According to r²SCAN with HSE06's shift, Se71Sb15Si14 glass (remark: a learned potential made the glass; this method failed a lab check: Tauc gap, between like materials) has a calculated E_Tauc of 1.693 eV. According to GGA-PBEsol, ZrTiMoCu (F-43m) has a DOS within ~0.4 eV of EF of 0.772 states/eV per atom. At the r²SCAN level, corundum-type Tm2S3 shows an energy separation between the two highest valence bands of 0.00 eV. According to r²SCAN, Ca2YRuO6 (Pc) has a mass density of 4.82 g/cm^3, an energy relative to competing phases of 13 meV per atom and an E_coh of 5.89 eV atom⁻¹. According to r²SCAN, La3BiTe2 (Cmmm) has a magnetization M of 0.0 μ_B/atom. According to r²SCAN, Rb2CuCl4·2H2O (P4_2/mnm) has a distance to the convex hull of 4 meV per atom, an E_coh of 3.33 eV atom⁻¹ and a mass density of 2.94 g/cm^3. At the LDA level, a (010) film of CrIrNi (film thickness ~8 Å, plane indexed on the ordered lattice, V replacing the outermost Cr atoms) shows a vacuum work function of 5.2 eV. At the r²SCAN+rVV10 level, Te29As27S27Se17 glass (remark: a learned potential made the glass) shows a ρ of 4.400 g/cm^3, a modulus of elasticity in tension of 16.451 GPa, an average coordination number Z of 2.313, an avg. bond length of 2.462 angstrom and a per-atom formation energy of 0.013 eV atom⁻¹. According to r²SCAN+U, LiZn2Mn3O8 (C2/m) has an E_VBM − E_VBM(opposite spin) of 1.20 eV and a spin splitting between the conduction band edges of 0.86 eV. According to r²SCAN, ZrTi4In (Cmmm) has a smallest titanium–titanium separation d_min of 2.81 angstrom, a shortest Zr–Ti bond length of 3.00 angstrom and a shortest Ti–In bond length of 3.04 angstrom. At the GW (G₀W₀@r²SCAN) level, KAlTe2 (P4_2/m) shows a calculated bandgap of 3.8 eV. According to r²SCAN, the 99Ru Mössbauer spectrum of Mg3RuPd2In3 (P-62m) has a ruthenium isomer shift referenced to metallic ruthenium of -0.56 mm/s, a ruthenium nuclear quadrupole coupling e²Qq of 0.05 mm/s, an EFG tensor eigenvalue Vzz for Ru of 0.68 ×10²¹ V/m² and a Ru-site field-gradient asymmetry parameter of 0.00. According to r²SCAN, Zr3Pt2AuAl3 (P-62m) has a Bader volume averaged over Zr sites of 14.1 Å^3, a Bader volume averaged over Pt sites of 30.9 Å^3, a Bader volume averaged over Au sites of 32.5 Å^3 and a Bader volume averaged over Al sites of 8.6 Å^3. At the HSE level, BeHfTe (Cmcm) shows a calculated E_gap with SO coupling of 0.00 eV. According to DD-RSH-CAM, a S vacancy in Ag2In2SeS3 (C2) (Wyck. 2b, frac. coords. 0 0.25 0.5) (remark: further charges may be stable) has a charge-state transition level (0/2+) referenced to the VBM of 0.60 eV and a charge-state transition level (0/2+) under the CBM of 1.18 eV. According to HSE06 + spin-orbit coupling, holes in MgHgSeS (R3m) has a Seebeck coefficient (1e+18 cm⁻³ doping, 300 K) of 443 μV/K, a Seebeck coefficient (1e+19 cm⁻³ doping, 300 K) of 254 μV/K, a Seebeck coefficient (1e+20 cm⁻³ doping, 300 K) of 109 μV/K and a Seebeck coefficient (1e+21 cm⁻³ doping, 300 K) of 43 μV/K. According to r²SCAN+U, Mg14CoVO16 (P4/mmm) has an average phonon frequency of the Mg atoms of 346 cm⁻¹, an average phonon frequency of the Co atoms of 224 cm⁻¹, an average phonon frequency of the V atoms of 294 cm⁻¹ and an average phonon frequency of the O atoms of 445 cm⁻¹. According to r²SCAN, Hf2TaAu (P4/mmm) has an EFG tensor eigenvalue Vzz for Hf of 4.10 ×10²¹ V/m², a Hf-site field-gradient asymmetry parameter of 0.00, a magnitude of the Hf quadrupole coupling constant of 334 MHz, a highest nuclear quadrupole resonance frequency of hafnium of 71.6 MHz, an EFG tensor eigenvalue Vzz for Ta of 28.4 ×10²¹ V/m² and a Ta-site field-gradient asymmetry parameter of 0.00. According to r²SCAN, Fe2RhO (P3m1) has a Fe 3d orbital occupancy per atom of 6.3, a centre of gravity of the occupied Fe 3d states with respect to the Fermi energy of -3.66 eV, a Rh 4d orbital occupancy per atom of 8.4, a centre of gravity of the occupied Rh 4d states with respect to the Fermi energy of -2.86 eV, an O 2p orbital occupancy per atom of 5.1 and a centre of gravity of the occupied O 2p states with respect to the Fermi energy of -5.54 eV. At the r²SCAN level, ScP2O7 (P2_1) shows a Bader volume averaged over Sc sites of 8.4 Å^3, a Bader volume averaged over P sites of 2.8 Å^3 and a Bader volume averaged over O sites of 17.4 Å^3. According to r²SCAN, La5BiTe4 (I4/mmm) has a plasma frequency of 4.2 eV, a ⟨v_F²⟩^(1/2) of 0.63 ×10⁶ m/s, a N(EF) for both spins of 0.59 per eV per atom, an electron-phonon coupling strength of 0.36, an electron–phonon transport coupling constant λtr of 0.46 and an energy below which phonons contribute 50% of the transport coupling constant λtr of 9.2 meV. At the r²SCAN level, RhPt12Ga3 (P4/mmm) shows a Rh 4d contribution to N(EF) in states per eV per Rh atom of 1.69, a Pt 5d contribution to N(EF) in states per eV per Pt atom of 0.89, a Ga 4s contribution to N(EF) in states per eV per Ga atom of 0.068 and a Ga 4p contribution to N(EF) in states per eV per Ga atom of 0.096. According to r²SCAN+U, La2CuCoO6 (R-3) has a magnetization M of 0.2 μ_B/atom. At the r²SCAN level, VGe2 on GaN(0001) shows a specific interfacial energy of 1.73 J m⁻². When unstrained TiRh (P4/mmm) is measured, the volume is 14.60 Å³/atom (diffraction). At the r²SCAN level, TiRh (P4/mmm) (+1% (001) biaxial strain) shows an average volume per atom of 15 Å³ per atom. In experiments on Dy2O3 (Ia-3), the bulk modulus is 150 GPa (293 K). According to r²SCAN, Dy2O3 (R-3c) (remark: 4f levels left out) has a band gap pressure coefficient of 1.2 meV/GPa, a calculated volume deformation potential of the band gap aV of -0.17 eV, a calculated derivative of the smallest direct gap with respect to ln V of -1.20 eV and an inverse volume compressibility of 148 GPa. At the Boltzmann equation in r²SCAN level, Cu2ZnSiTeS3 (Cm) shows a wave-like tunneling fraction of the lattice thermal conductivity at 300 K from the Boltzmann transport equation with r2SCAN of 1.70 %, a κL,max/κL,min at 300 K (r2SCAN, BTE) of 1.27, a lowest directional κL at 300 K (r2SCAN, phonon BTE) of 5.11 W/(m K), an average relative linewidth ⟨Γ/ω⟩ at 300 K from the r2SCAN phonon Boltzmann equation of 2.92 % and a directionally averaged lattice thermal conductivity κL at 300 K from the r2SCAN phonon BTE of 5.65 W/(m K). According to r²SCAN, Ag2AlBS4 (I-4) has a hole polaron coupling constant α of 0.91 and a Fröhlich coupling constant αe of 0.46. According to r²SCAN, Ni3InGa2 (P-3m1) has a bulk elastic modulus of 142 GPa. According to r²SCAN, Ba2ZrVS6 (Fm-3m) has an EFG tensor eigenvalue Vzz for Zr of 0.07 ×10²¹ V/m² and a Zr-site field-gradient asymmetry parameter of 0.00. According to HSE06 + spin-orbit coupling, holes in Cu2InAlS4 (I-4) has a Seebeck coefficient (1e+18 cm⁻³ doping, 300 K) of 654 μV/K, a Seebeck coefficient (1e+19 cm⁻³ doping, 300 K) of 456 μV/K, a Seebeck coefficient (1e+20 cm⁻³ doping, 300 K) of 262 μV/K and a Seebeck coefficient (1e+21 cm⁻³ doping, 300 K) of 95 μV/K. At the r²SCAN level, Ba2CeBe2P4 (C2/m) shows an electron effective mass m* of 9.60 m_e.